With DD-r2SCANH, we obtain for BeCo2O4 (space group P63mc) a theoretical bandgap energy of 3.68 eV.

Calculations on Hf₃ZrSe₈ (space group R3̄m) with hybrid DFT (HSE06) yield a theoretical bandgap energy of 0.97 eV.

With hybrid DFT (HSE06), we obtain for Sr₃PtO₆ (space group R3̄) a theoretical bandgap energy of 0.52 eV.

With hybrid DFT (HSE06), we obtain for rock-salt YBi (space group Fm-3m) a theoretical bandgap energy of 0.00 eV. Measurements on it find a band gap of 0 eV (metallic, no gap).

Calculations on InGaP₂ (space group P3m1) (2 + 2 superlattice) with B3LYP yield a theoretical bandgap energy of 1.89 eV. As measured, Ga0.5In0.5P (alloy, F-43m) has a band gap of 1.85 eV (direct).

Calculations on K2NiF4-type Ba₂SnO₄ with hybrid DFT (HSE06) yield a theoretical bandgap energy of 4.37 eV.

With r2SCAN+SOC, we obtain for CsIrS2 (space group R3m) a theoretical bandgap energy of 1.58 eV.

With hybrid DFT (HSE06), we obtain for Ho₃Ac(OH)₁₂ (space group Cm) (remark: 4f levels left out) a theoretical bandgap energy of 5.31 eV.

Calculations on La₂NiPtO₆ (space group P2₁/c) with hybrid DFT (HSE06) yield a theoretical bandgap energy of 3.48 eV.

Calculations on BaHfBi₂ (space group R3̄m) with hybrid DFT (HSE06) yield a theoretical bandgap energy of 0.00 eV.

With OFR2, we obtain for CaNbP (space group P4/nmm) a theoretical bandgap energy of 0.00 eV.

Calculations on CuZnGaS3 (space group C222) with hybrid DFT (HSE06) yield a theoretical bandgap energy of 2.17 eV.